Calculated properties

MnPd2 (Pnma), at 600 K by r²SCAN (remark: metallic, and in good metals electrons carry most of the heat; the lattice part leaves out scattering by electrons, so may be too high) => lattice thermal conductivity 2.2 W/(m K), isotopically pure lattice thermal conductivity 2.2 W/(m K), lattice thermal conductivity in 100 nm grains 2.0 W/(m K), lattice thermal diffusivity 0.79 mm²/s, isochoric heat capacity 2.76 MJ/(m³ K), heat capacity weighted anharmonic linewidth percent of frequency 3.5
F3 Sb1 (P212121) by r²SCAN => calculated least direct gap 5.27 eV, calculated band gap with spin-orbit coupling 5.18 eV; vs lab value: F3 Sb1 (Ama2): optical gap 4.3 eV (UV-vis-NIR absorption edge)
Re1 Se4 V1 (Cm) by r2SCAN+D3(BJ) => lattice constant a 13.18 Å, lattice constant b 3.241 Å, lattice constant c 5.810 Å, density 7.579 g/cm³, mean distance to the nearest neighbour 2.481 Å, β of the conventional cell 102.4 °
amorphous Si50La21Ti19Al10 oxide by r2SCAN+rVV10 (remark: a learned potential made the glass) => harmonic heat capacity (500 K) 0.696 J/(g K), harmonic heat capacity (600 K) 0.732 J/(g K)
Gd5Ti2TaO14 (P1) by r²SCAN (remark: the magnetic order is undecided) => largest atomic moment 6.85 μB, magnetisation 0.00 T, lead of parallel spins over the best other order -3 meV per magnetic atom
alpha-NbPt3 by r²SCAN => mean Bader basin volume (Nb) 11.7 Å³, mean Bader basin volume (Pt) 17.0 Å³
Al2 In1 Ir3 (P4/mmm) by HSE06 => lowest optical phonon at the zone centre (negative if imaginary) 71.15 cm⁻¹
GdSiO (R-3m) by r²SCAN => net moment 2.33 μB/atom
magnetite (Fe3O4) (Fd-3m) by vdW-DF2 (remark: without LO-TO splitting) => top optical phonon 571 cm-1; vs lab value: highest zone-centre phonon 670 cm⁻¹ (cubic spinel (above Verwey transition), single crystal, 150 K, polarized Raman scattering)
Ag3 Ga4 (P-1) by r²SCAN => unscreened plasma energy of free electrons 6.70 eV, least unscreened plasma energy over polarisations 5.90 eV, lowest plasmon 11.83 eV, plasmonic quality −ε1/ε2 at 633 nm 0.86, sunlight absorbed by an opaque piece 23 %, daylight through a 10 nm film 15 %
Ga1 Si7 Ti4 (I-4m2) by r²SCAN => elastic constant (C11) 290 GPa, elastic constant (C12) 111 GPa, elastic constant (C13) 55.5 GPa, elastic constant (C33) 223 GPa, elastic constant (C44) 121 GPa, elastic constant (C66) 151 GPa
PbZrS3 (Pnma) by r²SCAN => shear modulus 19.3 GPa, Young's modulus 48.2 GPa, Poisson ratio 0.25, density 5.32 g/cm³, hydrostatic bulk modulus 29.7 GPa, universal anisotropy index 1.2
Ge4 Mg2 Pt4 Sr1 (I-42m) by r²SCAN => mean Bader charge (Sr) 1.41 e, mean Bader charge (Mg) 1.58 e, mean Bader charge (Pt) -1.39 e, mean Bader charge (Ge) 0.25 e
Pd7InSb2As2 (C2/m) by PET-OMAD-S (machine-learned potential) => bulk modulus 113 GPa
Ag1 Co1 F7 Na2 (C2/c) by r2SCAN+U => energy of formation -2.23 eV/atom
In1 Pd5 (P-62m) by PBEsol => bulk modulus 183 GPa
C1 Si1 V2 (P63/mmc) by r²SCAN => colour CIELAB (L*) 75, colour CIELAB (a*) 0.00, colour CIELAB (b*) 5, colour CIELAB (C*) 5
YRh2Zn3 (Cmcm) by r²SCAN => reflectance (450 nm) 46 %, reflectance (550 nm) 55 %, reflectance (633 nm) 59 %, reflectance (650 nm) 59 %
film of Fe(110) on MoN(0001) by r2SCAN+rVV10 => work of separation 4.28 J/m², work of adhesion (at most twice the metal's surface energy) 4.28 J/m², contact angle 59.5 degrees, spacing 1.20 Å
Ca1 Pt2 Si4 (Pnma) by r²SCAN => field gradient Vzz (Ca) 1.22 ×10²¹ V/m², field gradient's asymmetry (Ca) 0.10, quadrupole coupling size (Ca) 1.20 MHz, highest NQR line (Ca) 0.257 MHz
Ge1 Ti2 (P4/nmm) by r²SCAN => plasma frequency 2.44 eV, rms Fermi velocity 2.37 ×10⁵ m/s, resistivity times mean free path 21.6 ×10⁻¹⁶ Ω m², lowest plasma frequency 2.06 eV, highest plasma frequency 2.61 eV, resistivity times mean free path along best axis 19.5 ×10⁻¹⁶ Ω m²
Br6 Cd1 K1 La1 (P-31c) by r2SCAN+rVV10 => distance to the next valence band 0.00 eV
Ba3 S5 Ti1 (I4/mcm), sulfur-site chlorine (Cl_S), site 4c at 0 0 0 by DD-RSH-CAM => transition level above valence band (+1/0) 2.62 eV, transition level below conduction band (+1/0) 0.10 eV
La3 Mg1 Rh1 (C2/m) by r²SCAN => interband ε2 (3 eV) 11, interband ε2 (5 eV) 5.6